Crystal	Symmetry	Case	Functional	Remark	Cell volume per atom [Å³ per atom]	experiment
C20H10N2	No. 2	pressure: 4.5 GPa	rVV10	doubtful: the cell isn't fully relaxed	8	C20H10N2 (P-1) at ambient pressure: volume = 10.24 Å³/atom (100 K, diffraction)